{"formula": "half-Heusler ZrNiGe", "sg": "F-43m", "case": "at 600 K", "xc": "DFT (r2SCAN)", "wavenumber below which modes carry 50% of the heat in a polycrystal with 100 nm grains [cm^-1]": 131, "wavenumber below which modes carry 90% of the heat in a polycrystal with 100 nm grains [cm^-1]": 207}
{"formula": "OsSb2 (110)/rhombohedral LaAlO3 (10-14)", "xc": "r2SCAN+rVV10", "ideal work of separation [J/m²]": 0.640, "minimum atom–atom distance between film and substrate [Å]": 2.14, "interface dipole [eV]": 0.391}
{"formula": "BaAg2SnSe4", "sg": "No. 23", "case": "Va(Se), at the defect's most favorable μ limit", "xc": "r2SCAN+rVV10 with HSE06 band edges", "remark": "further charges may be stable", "formation energy (EF = Eg/2) [eV]": 1.07}
{"formula": "NaCeOsH6", "sg": "No. 216", "case": "189Os Mössbauer parameters", "xc": "DFT (r2SCAN)", "Os Mössbauer isomer shift with respect to the ¹⁸⁹Ir source [mm/s]": -0.02, "Os quadrupole interaction eQV_zz [mm/s]": 0.00}
{"formula": "Rb3Ca2US6", "sg": "No. 12", "xc": "r2SCAN+rVV10", "Vzz(Ca) [×10²¹ V/m²]": 1.06, "EFG asymmetry parameter η at the Ca site": 0.16, "unsigned quadrupole coupling constant (QCC) of Ca [MHz]": 1.05, "max. NQR freq. (Ca) [MHz]": 0.223}
{"formula": "CoSi deposited on Cd2SeTe (110)", "xc": "DFT (r2SCAN)", "interface energy [J/m²]": 1.84}
{"formula": "1T-HfTe2", "sg": "P-3m1", "xc": "r2SCAN+D3(BJ)", "electronic DOS in a window of about ±0.2 eV centered on the Fermi energy [states/eV per atom]": 0.161, "average Fermi velocity [10⁵ m/s]": 3.652}
{"formula": "zinc blende magnesium telluride", "case": "+2% [110] uniaxial strain, lateral dimensions fixed", "xc": "DFT-PBEsol", "theoretical minimum direct energy gap [eV]": 2.206, "measured": "unstrained MgTe (F-43m): band gap 3.5 eV (quoted in the Experimental column of Table 1)"}
{"formula": "Ge4SeS3", "sg": "P-1", "xc": "r2SCAN+D4", "bulk elastic modulus [GPa]": 27}
{"formula": "Tb2FeC4", "sg": "No. 72", "xc": "DFT (r2SCAN)", "density [g/cc]": 7.70, "energy relative to competing phases [meV per atom]": 2, "density of states at the Fermi energy [per eV per atom]": 0.04}
{"formula": "(Ta2O5)0.418(TiO2)0.44(HfO2)0.142 glass", "xc": "DFT (r2SCAN)", "remark": "a learned potential made the glass", "static k value": 21.436}
{"formula": "ZrTiMoO6", "sg": "Pc", "xc": "r2SCAN+U", "√⟨u_a²⟩ of Mo at 298 K [Å]": 0.059, "u_rms(Mo) along b at 298 K [Å]": 0.059, "√⟨u_c²⟩ of Mo at 298 K [Å]": 0.056, "√⟨u_a²⟩ of O at 298 K [Å]": 0.078, "u_rms(O) along b at 298 K [Å]": 0.078, "√⟨u_c²⟩ of O at 298 K [Å]": 0.071}
{"formula": "Ba4Bi3O11", "sg": "No. 38", "xc": "DFT (r2SCAN)", "density of states at the Fermi level [per eV per atom]": 0.15}
{"formula": "CaGdO2", "sg": "No. 166", "xc": "r2SCAN, with independent particles", "extinction coefficient k of the film at 193 nm": 0.57, "refractive index n of the film at 193 nm": 2.12, "thickness for OD 3 at 193 nm [nm]": 183}
{"formula": "CoTeO4", "sg": "No. 14", "xc": "r2SCAN+U", "C11 [GPa]": 234, "C12 [GPa]": 104, "C13 [GPa]": 119, "C22 [GPa]": 206, "C23 [GPa]": 126, "C33 [GPa]": 342}
{"formula": "Ra4PbF10", "sg": "No. 166", "xc": "DFT (r2SCAN)", "energy above the hull (EAH) [meV per atom]": 11, "cohesive energy [eV/atom]": 4.92, "density [g/cc]": 6.92, "heat of formation with spin-orbit effects included [eV/atom]": -3.730}
{"formula": "Ba3Sc2Bi4", "sg": "No. 12", "case": "for T = 300 K", "xc": "r2SCAN+rVV10", "phonon frequency below which 50% of the heat is carried [cm^-1]": 32, "phonon frequency below which 90% of the heat is carried [cm^-1]": 91}
{"formula": "Hf3ZrIn4N8", "sg": "I4mm", "xc": "DFT-PBEsol", "formation energy from the elements [eV/atom]": -0.78}
{"formula": "anti-La2O3-type Mg3Sb2", "case": "Fe(Mg), 2d site at (1/3, 2/3, 0.37)", "xc": "r2SCAN+rVV10 with HSE06 band edges", "remark": "further charges may be stable", "charge-state transition level (0/+) referenced to the VBM [eV]": 0.09, "charge-state transition level (0/+) under the CBM [eV]": 0.53, "charge-state transition level (−/0) referenced to the VBM [eV]": 0.51, "charge-state transition level (−/0) under the CBM [eV]": 0.11}
{"formula": "Hf2CrIn", "sg": "No. 123", "case": "+1.6% [100] uniaxial strain", "xc": "DFT-PBEsol", "remark": "doubtful: differences from other cells or methods may come from unequal k-meshes, smearings or other settings", "lowest Γ-point phonon frequency excluding acoustic modes (imaginary reported as negative) [cm^-1]": 84.53}
{"formula": "Lu4FeCo3C4", "sg": "No. 115", "case": "double counting: fixed, bands: r2scan, kelvin: 600", "xc": "r2SCAN+DMFT at 600 K with a fixed double counting, paramagnetic", "paramagnetic DMFT band gap [eV]": 0.0, "largest dynamically screened local magnetic moment along a single axis in the paramagnetic phase (DMFT) [Bohr magnetons]": 1.01, "max. local √⟨m_z²⟩ (DMFT) [Bohr magnetons]": 1.94}
{"formula": "CuGa6", "sg": "No. 63", "xc": "DFT (r2SCAN)", "ε′(633 nm)": -40, "absorptive part ε2 of the complex permittivity for 633 nm light": 33}
{"formula": "Ta2Cr", "sg": "I4/mmm", "xc": "hybrid DFT (HSE06)", "electronic DOS in a window of about ±0.2 eV centered on the Fermi energy [states/eV per atom]": 0.824, "average Fermi velocity [10⁵ m/s]": 4.281, "C11 [GPa]": 398.5, "C12 [GPa]": 118.9, "C13 [GPa]": 146.6, "C33 [GPa]": 337.0}
{"formula": "TlSi17Sb", "sg": "No. 156", "xc": "DFT (r2SCAN)", "average volume per atom [Å^3/atom]": 21.9}
{"formula": "BaZnIn6", "sg": "No. 123", "xc": "AM05", "electronic DOS in a window of about ±0.4 eV centered on the Fermi energy [states/eV per atom]": 0.310}
{"formula": "Nb2PS10", "sg": "No. 18", "xc": "r2SCAN+rVV10", "electron effective mass m* [m₀]": 1.90}
{"formula": "Y3GaO6", "sg": "Cmc21", "xc": "r2SCAN, quasi-harmonic to first order", "mean linear thermal expansion coefficient at 300 K from r2SCAN [10⁻⁶/K]": 8.5, "mean αL (r²SCAN, 300–1000 K) [10⁻⁶/K]": 9.8, "thermodynamic Gruneisen parameter γth at T = 300 K from the r2SCAN meta-GGA": 1.52, "αV BT (300 K, r²SCAN) [MPa/K]": 3.73, "measured": "linear thermal expansion coefficient 10.7 10⁻⁶/K (polycrystal, 69.98% dense, 295 to 1273 K, dilatometry)"}
{"formula": "YScNpO6", "sg": "No. 163", "xc": "DFT (r2SCAN)", "local magnetic moment on Np [Bohr magnetons]": 1.01, "local magnetic moment on O [Bohr magnetons]": -0.04}
{"formula": "cubic silicon hexaboride", "xc": "AM05", "remark": "from a calculation that gave no moduli", "C11 [GPa]": 418, "C12 [GPa]": 23.5, "C13 [GPa]": 23.5, "C33 [GPa]": 418, "C44 [GPa]": -14.5, "C66 [GPa]": -14.5}
{"formula": "Ba3Sr7Ca2", "sg": "No. 65", "xc": "DFT (r2SCAN)", "density of states at the Fermi level [per eV per atom]": 0.83}
{"formula": "L12 Ni3Sn", "sg": "No. 221", "xc": "optB88-vdW", "average Fermi velocity [10⁵ m/s]": 1.401}
{"formula": "Sc2NiPt", "sg": "No. 38", "xc": "DFT (r2SCAN)", "color coordinate L*": 79, "colour parameter a*": -2, "b*": 4, "colour coordinate C* (CIELAB)": 5}